Computed values

According to HSE06, N on Se's site in CdAl4As4Se in R3m has an ε(0/-1) − E_v of 0.09 eV and an E_c − ε(0/-1) of 2.15 eV.
According to mBEEF, Cs2NaFeBr6 in Fm-3m (remark: not the ground state) has a maximum local spin moment of 3.953 Bohr magnetons.
At the HSE06+SOC level, hole transport in alpha-As2Te3 shows a highest power factor normalised by the relaxation time at room temperature with a Seebeck coefficient of magnitude no less than 100 microvolts per K of 8.6 ×10¹⁰ W/(m K² s).
According to r2SCAN and r2SCAN+rVV10, BiSbSe3 in Pnma has a static dielectric constant of 46.5.
At the PBEsol level, Ru2Rh4In5Ga in I4mm (uniaxial strain ε = +2% along [110]) shows a lowest q = 0 optical phonon frequency ν_opt (minus sign if imaginary) of 67.46 1/cm.
According to r2SCAN+SOC, conduction-band electrons in Sr4HfTi3O12 in Cmmm has a thermopower at room temperature for a doping level of 1e+18 cm⁻³ of -529 μV K⁻¹, a thermopower at room temperature for a doping level of 1e+19 cm⁻³ of -330 μV K⁻¹, a thermopower at room temperature for a doping level of 1e+20 cm⁻³ of -136 μV K⁻¹ and a thermopower at room temperature for a doping level of 1e+21 cm⁻³ of -39 μV K⁻¹.
At the mBEEF level, Al2TeSSe in Cc shows an atomic volume of 29.2 Å³/atom.
At the r²SCAN level, SrNiF6 in R-3 shows an atomic volume of 13.3 Å³/atom. When SrNiF6 (R-3m) is measured, the volume is 12.02 Å³/atom (diffraction).